DFT-PBEsol run on Fe3Pt2PdNi6 in Pmm2 finished: formation energy = -0.11 eV per atom
DFT-r2SCAN run on FeCo2SnN in P4/mmm finished: bulk modulus = 185 GPa
DFT-r2SCAN run on ScVAl in Imma finished: mean Bader charge (Sc) = 1.40 e, mean Bader charge (V) = -0.35 e, mean Bader charge (Al) = -1.06 e
r2SCAN+D3(BJ) run on Al4Se3S3 in Cm, -1% uniaxial strain along [001] finished: longest distance from S to its first shell of neighbours = 2.370 Å, mean transverse strain = 0.239 %
DFT-r2SCAN run on La2YGe2 in P4/mbm finished: formation energy = -0.90 eV per atom
r2SCAN+rVV10 run on pyrite-type CdSe2 in Pa-3 finished: energy above hull = 18 meV/atom, cohesive energy = 2.71 eV/atom, density = 6.14 g/cm³
DFT-r2SCAN run on Sc4MgRu in P4/mmm finished: mean field temperature = 440 K, magnon bandwidth = 619 meV
DFT-r2SCAN run on ZrGeO4 in I41/amd, at 300 K finished: lattice thermal conductivity within one 100 nm grain (a) = 8.8 W/(m K), lattice thermal conductivity within one 100 nm grain (b) = 8.8 W/(m K), lattice thermal conductivity within one 100 nm grain (c) = 11 W/(m K)
DFT-r2SCAN run on Y2S2Se in Immm, +2.25% shear strain between [010] and [100] finished: lowest optical phonon at the zone centre (negative if imaginary) = 65.31 cm⁻¹
r2SCAN+rVV10 with HSE06 band edges run on Pm-3m ScPt3(100) on Cmce Ba2PdF6(100) (remark: this method failed a lab check: a barrier's change between two metals on one substrate) finished: electron barrier = 1.12 eV, hole barrier = 2.91 eV
r2SCAN+rVV10 run on RbSrCdBr5 in C2/c finished: electron mass (along b) = 0.43 m_e, electron mass (at 3° from [101]) = 0.45 m_e, electron mass (at 2° from [10−1]) = 0.48 m_e
DFT-HSE06 run on MgSnH6 in P312 finished: calculated smallest direct gap = 2.014 eV, shear modulus (Hill average) = 25.56 GPa, Young's modulus (Hill average) = 60.88 GPa, elastic constant C11 = 58.12 GPa, elastic constant C12 = 17.44 GPa, elastic constant C13 = 16.47 GPa
r2SCAN+rVV10 with HSE06 band edges run on AgIn2SbTe2 in Cmc21, oxygen replacing antimony, in the growth that favours it most (remark: further charges may be stable) finished: formation energy with Fermi level at valence band top (charge +1) = 1.53 eV, formation energy with Fermi level at valence band top (charge 0) = 1.81 eV, formation energy with Fermi level at valence band top (charge -1) = 1.89 eV, formation energy with Fermi level at valence band top (charge -2) = 2.82 eV, formation energy with Fermi level at valence band top (charge -3) = 3.21 eV
r2SCAN+rVV10 run on Mn3Se2S in R-3m finished: density = 5.28 g/cm³, energy above competing phases = 10 meV/atom, cohesive energy = 4.12 eV/atom
DFT-r2SCAN run on CaCu2Zn2 in I4/mmm finished: interband ε2 (0.5 eV) = 71, interband ε2 (0.75 eV) = 60, interband ε2 (1 eV) = 46, interband ε2 (1.25 eV) = 33, interband ε2 (1.5 eV) = 16, interband ε2 (2 eV) = 7.6
DFT-r2SCAN run on LiSi2N3 in Cmc21 finished: density = 3.00 g/cm³, energy above competing phases = -108 meV/atom, cohesive energy = 5.54 eV/atom
DFT-r2SCAN run on Mg3WPt12 in P4/mmm finished: shear modulus = 93.4 GPa, Young's modulus = 246 GPa, Poisson ratio = 0.32, density = 17.7 g/cm³, hydrostatic bulk modulus = 223 GPa, universal anisotropy index = 0.39
DFT-r2SCAN run on RhCu5Al6 in Cmmm finished: resistivity times mean free path along worst axis = 19.7 ×10⁻¹⁶ Ω m²
DFT-r2SCAN run on α-LiAlO2 in R-3m finished: volume = 8.0 Å³ per atom; vs experiment: LiAlO2 (P41212): volume = 10.52 Å³/atom (diffraction)
DFT-PBEsol run on TaIrZn2 in F-43m finished: calculated gap between filled and empty levels = 0.146 eV
DFT-r2SCAN run on Ta6VW in Cmmm finished: nearest neighbours (Ta–Ta) = 2.81 Å, nearest neighbours (Ta–W) = 2.81 Å, nearest neighbours (Ta–V) = 2.83 Å
DFT-r2SCAN run on MgSO4 (anhydrous magnesium sulfate) in Pnma finished: formation energy = -2.12 eV per atom; vs experiment: formation enthalpy = -2.22 eV/atom (powder, 298.15 K, HCl solution calorimetry by Ko and Daut)
DFT-r2SCAN run on Y4Sn3 in I-43d, recoil-free γ-ray resonance absorption by tin-119 finished: isomer shift against CaSnO3 or SnO2 (Sn) = 1.82 mm/s, quadrupole splitting (Sn) = -0.62 mm/s, field gradient Vzz (Sn) = 7.47 ×10²¹ V/m², field gradient's asymmetry (Sn) = 0.00
DFT-r2SCAN run on c-BN (110)/VIr interface finished: interface energy = 4.07 J/m²
DFT-r2SCAN run on KPtTeO6 in P312 finished: Curie temperature = 23 K, mean field temperature = 47 K, Curie Weiss temperature = 47 K, magnon bandwidth = 58 meV
DFT-r2SCAN run on La3AgSiS7 in P63, at 300 K finished: frequency below which heat is carried (50%) = 44 cm-1, frequency below which heat is carried (90%) = 94 cm-1
DFT-PBEsol run on MgCd3Te4 in Pmm2, +1.2% shear strain between [001] and [010] finished: lowest optical phonon at the zone centre (negative if imaginary) = 32.48 cm⁻¹
PBEsol+DMFT run on CuInCrS4 in Imma finished: largest lasting moment of a d shell in the paramagnet = 2.924 μB, largest instantaneous moment of a d shell = 3.197 μB
PBE0 run on KB3O5 (potassium triborate) in P21/c finished: calculated band gap = 7.70 eV
DFT-HSE06 run on P-4m2 AlInP2 (001) [zincblende (100)] covered by I-42d MgSiAs2 (001), fit 3 (remark: not checked against measurements) finished: valence offset (film less substrate) = 0.40 eV, conduction offset (film less substrate) = -0.03 eV
DFT-r2SCAN run on YNiCu2 in Cmcm finished: nearest neighbours (Ni–Cu) = 2.46 Å, nearest neighbours (Y–Ni) = 2.65 Å
DFT-HSE06 run on ZnS2 (zinc disulfide) in Pa-3 finished: lattice constant a = 5.962 Å; vs experiment: a = 5.954 Å